Calculated properties

compound & symmetry & system & measured & method & V/N [Å3/atom] \\
\hline
orthorhombic ordered LaGa₀.₅Al₂.₅ & Amm2, #38 & - & - & r2SCAN meta-GGA & 22 \\
tetragonal Pd₆SbTe₂ & I4mm, #107 & -1% biaxial strain in the (001) plane & - & r2SCAN meta-GGA & 19 \\
monoclinic MgMnP₄O₁₂ & C2/c, #15 & - & - & r2SCAN+U & 12 \\
rhombohedral Pt₂AgB & R3̄m, #166 & - & - & r2SCAN meta-GGA & 14 \\
orthorhombic ZrGeO₄ & Cmmm, #65 & - & ZrGeO4 (I41/a): volume 10.41 Å³/atom (diffraction) & GGA-PBEsol & 11 \\
rhombohedral NaSn₃OsF₃ & R3m, #160 & - & - & r2SCAN meta-GGA & 18 \\
CuCdAlS3 & Cm & - & - & r2SCAN meta-GGA & 20 \\
MgSO4 & I-4 & - & MgSO4 (Pnma): volume 11.35 Å³/atom (293 K, diffraction) & HISS & 18 \\
hexagonal Zr₂NbB₆ & P6/mmm, #191 & - & - & r2SCAN meta-GGA & 10 \\
monoclinic Pd₈Zn₂Pb & C2/m, #12 & - & - & r2SCAN meta-GGA & 15 \\
monoclinic Pb₂Sn₂Se₂TeS & Cm, #8 & - & - & DFT-LDA & 27 \\
rhombohedral Sn₃Te₄ & R3̄m, #166 & - & - & r2SCAN+rVV10 & 33 \\